DFT results

With PET-OMAD, quasi-harmonic to first order, on a structure that the potential relaxed and DFT didn't, we obtain for CaAuTl intermetallic (space group P-62m) an average linear thermal expansion coefficient at 300 K (machine-learning potential) of 22.2 ppm/°C, an α_a(300 K) from a machine-learned interatomic potential of 17.5 ppm/°C, a b-axis CTE at 300 K (ML potential) of 17.5 ppm/°C and a thermal expansion coefficient along the c axis at 300 K from a machine-learned potential of 31.7 ppm/°C. Calculations on zirconia (space group P21/m) with DFT (r2SCAN) yield an energy relative to the most stable decomposition products of 20 meV atom⁻¹. Calculations on GaSrSbO (space group P3m1) with DFT (r2SCAN) yield an enthalpy of formation of -1.62 eV per atom. With DFT (r2SCAN), we obtain for KRhHg3 intermetallic (space group Pm-3m) a density ρ of 8.54 g/cc, an energy relative to the most stable decomposition products of 8 meV atom⁻¹, a cohesive energy of 1.74 eV per atom and a DOS at the Fermi level of 0.28 per eV per atom. With DFT (r2SCAN), we obtain for Cu2NaGeO4 (space group I-42m) a density ρ of 5.29 g/cc, a cohesive energy of 4.33 eV per atom and a DOS at the Fermi level of 0.23 per eV per atom. With DFT-PBEsol, we obtain for the calcium zinc selenide CaZnSe2 (space group P3m1) an enthalpy of formation of -1.09 eV per atom. With r2SCAN+rVV10, we obtain for Pb2(OH)Cl3·4H2O (space group P1) (nonmagnetic calculation) a density ρ of 3.93 g/cc and a cohesive energy of 3.54 eV per atom. With DFT-PBE, we obtain for CrB-type tantalum monoboride a shear modulus of 214 GPa and a Young's modulus of elasticity of 514 GPa. With DFT (LDA), we obtain for CuAl3 (space group P4/mmm) a calculated energy band gap of 0.00 eV. Calculations on the calcium nickel oxide CaNiO3 (space group R-3) with r2SCAN+U yield a density ρ of 4.36 g/cc. Calculations on GeSi:Ga (35% Si, N_Ga = 10^20.18 cm⁻³, T_growth = 900 °C) with VASP (PBEsol) (remark: in holes, at the solubility limit) yield a log10 of the maximum achievable doping in cm⁻³ of 20.81. With DFT-PBE, we obtain for galena (lead sulfide) a bulk modulus B_0 of 53 GPa. When it is measured, the bulk modulus is 59.33 GPa (rock salt, single crystal, from stiffness constants). With DFT (r2SCAN), we obtain for GaSi2P (space group R3m) an electron effective mass of 0.32 mₑ. With DFT (r2SCAN), we obtain for the strontium calcium titanium oxide Sr3CaTiO6 (space group I4mm) a calculated minimum direct band gap of 2.48 eV. With revPBE, we obtain for hcp Ag (space group P63/mmc) (+2% uniaxial strain along [1-100]) a volume of 18.4 Å³/atom. In experiments on unstrained Ag (P63/mmc), the volume is 17.81 Å³/atom (diffraction). With hybrid DFT (HSE06), we obtain for the cesium lithium mercury sulfide Cs2Li2Hg3S5 (space group Cm) a calculated minimum direct band gap of 1.84 eV. With DFT-PBE, we obtain for the (11-20) surface plane of MnCu intermetallic (space group R-3m) (film thickness 7.7 Å) (remark: not the ground state) a ⟨d_NN⟩ of 2.526 angstrom, a slab thickness d between the centres of the outermost atoms of 6.789 angstrom and a separation of the closest pair of atoms of 2.475 angstrom. With r2SCAN+rVV10, we obtain for iron oxychloride (space group I4/m) a maximum atomic magnetic moment μ_max of 3.61 μB, a magnetic polarization J of 0.00 T and a magnetic energy difference ΔE = E_other − E_FM (lowest-energy other order) of -292.9 meV per magnetic atom. With vdW-DF, we obtain for HgBr2 (space group R-3m) (on the lattice of CdBr2) a calculated energy band gap of 1.91 eV. Experimentally, unstrained HgBr2 (Cmc21) has a band gap of 3.6 eV (diffuse reflectance). With DFT-PBEsol, we obtain for Re3Ga (space group Pm-3n) a softest optical mode frequency at q = 0 (negative if unstable) of 59.16 1/cm. With r2SCAN+rVV10, we obtain for Ag4CuI4Br (space group P21) a max. Brillouin FOM (n⁷p²/ρv) of 701.6 10⁻⁹ m² s/kg, a pressure dependence of the mean index of refraction d⟨n⟩/dP of 19.31 10⁻³ per GPa, a maximum stress-optic coefficient of 128.3 per TPa and a maximum acousto-optic figure of merit M_2 for longitudinal waves of 45.86 10⁻¹⁵ s³/kg. With r2SCAN+rVV10, we obtain for the cesium platinum telluride Cs2PtTe2 (space group Immm) a density ρ of 6.35 g/cc, an energy relative to the most stable decomposition products of -49 meV atom⁻¹ and a cohesive energy of 3.52 eV per atom. Calculations on zinc blende boron arsenide with DFT (r2SCAN) yield a density ρ of 5.20 g/cc and a cohesive energy of 4.63 eV per atom. Experimentally, it has a density of 5.22 g/cm³ (zincblende, 300 K). Calculations on a sheet of Ga2SeS (space group P3m1) (2 layers) with DFT (LDA) yield a cleavage energy of 0.16 J/m². With r2SCAN+D4, we obtain for PtI8 (space group C2/m) a density ρ of 5.33 g/cc. Calculations on the copper tin antimonide Cu5SnSb3 (space group Imm2) with DFT (LDA) yield a magnetization M of 0.00 Bohr magnetons per atom. Calculations on Y4OsBr4 (space group C2/c) (no spin) with DFT-PBE yield a density ρ of 5.42 g/cc and a cohesive energy of 4.70 eV per atom. With CHGNet 0.3.0+D3(BJ) (machine-learned potential), we obtain for antimony telluride (space group R-3m) (-1% (0001) biaxial strain) an E(ε) − E(0) of 0.378 meV atom⁻¹ and an average in-plane stress (σ_xx + σ_yy)/2 (tensile > 0) of -0.217 GPa. With r2SCAN+U, we obtain for the potassium cobalt iodide K2CoI4 (space group P21) a calculated minimum direct band gap of 2.60 eV. With DFT-PBE, we obtain for ordered K0.25Na0.75I (space group Pm-3m) a mean clamped-ion dielectric constant of 3.172, a direction-averaged n(0) of 1.781 and a birefringence n_∥ − n_⊥ relative to the optic axis of 0.000. Calculations on Ni3BeGa2 intermetallic (space group P4/mmm) with DFT (r2SCAN) yield a density ρ of 8.25 g/cc, an energy relative to the most stable decomposition products of 58 meV atom⁻¹, a cohesive energy of 4.27 eV per atom and a DOS at the Fermi level of 0.52 per eV per atom. Calculations on the strontium niobium nitride Sr2NbN3 (space group Cmc21) (gap: HSE06, wavelength: 589, thickness: 500) with PBE with independent particles and HSE06's gap, at 589 nm yield a refractive index at 589 nm of 2.46 and a Δn at 589 nm of 0.093.